DFT results

formula  space group  system  method  volume [A^3/atom]  lab value
CdMg3Zn2Se6  P3m1  -  r2SCAN+D4  25.2  -
B2NP  P-4m2  +1.5% uniaxial deformation along [001]  optB88-vdW  9.0  -
ordered Sn0.5Ge0.25Si0.25  P-4m2  +2% uniaxial deformation along [001]  r2SCAN  28.2  -
(C4H8O2)(Br2)2  C2/m  -  r2SCAN+D4  18.1  -
CsCl-type thallium monoiodide  Pm-3m  -  r2SCAN+rVV10  36.7  volume = 36.99 Å³/atom (diffraction)
RaAcAu3Pb  P3m1  -  PBEsol  28.9  -
NiB2S2  P3m1  -  PBE  11.5  -
ordered Hf0.5Ti0.5Si  Cmmm  -  r2SCAN  15.9  -
YCd2  I4/mmm  -  r2SCAN  24.2  YCd2 (P-3m1): volume = 24.09 Å³/atom (diffraction)
NbNiSn  P6_3/mmc  spin-unpolarized  r2SCAN  16.4  -
MnCrF4  I4/mcm  -  r2SCAN  11.7  -
NaBa2IO6  Fm-3m  -  r2SCAN  14.5  -
CaSn2F6  P4_2/m  -  PBE  28.3  CaSn2F6 (P-1): volume = 16.73 Å³/atom (diffraction)
LaLuSc2O6  P2_1/m  -  r2SCAN  12.7  -
LaTi3SnBi3  Fmmm  -  r2SCAN  24.4  -
Na2Tl3MnO4  P1  -  r2SCAN  18.7  -
C15 ScNi2  -  -  PBEsol  13.2  volume = 13.84 Å³/atom (diffraction)
CsLaS2  R-3m  -  LDA  30.5  -
VFe2In  Fm-3m  -  LDA  12.4  -
cubic lanthanum dihydride  -  (001) in-plane biaxial strain of +1%  PBEsol  14.7  unstrained LaH2 (Fm-3m): volume = 15.09 Å³/atom (diffraction)
RbNaTa2O6  Pmm2  -  PBEsol  12.7  -
rock-salt TiC  Fm-3m  +2.4% biaxial strain in the (001) plane  GFN1-xTB (tight binding)  10.1  unstrained TiC (Fm-3m): volume = 10.13 Å³/atom (diffraction)
BaPt3B2  P6/mmm  -  PBE  15.3  -
Li7N2Cl  R3m  -  r2SCAN  11.3  -